Q: What does OFR2 give for MoP (P-6m2) (+1.5% biaxial strain in the (0001) plane)?
A: The V/N is 14.6 Å³/atom.
When unstrained MoP (P-6m2) is measured, the volume is 14.35 Å³/atom (diffraction).

Task: estimate the HSE12s result for ZrCu2Zn (110) (Fm-3m, No. 225) (film 6.5 angstroms in thickness).
Answer: electron work function 3.97 eV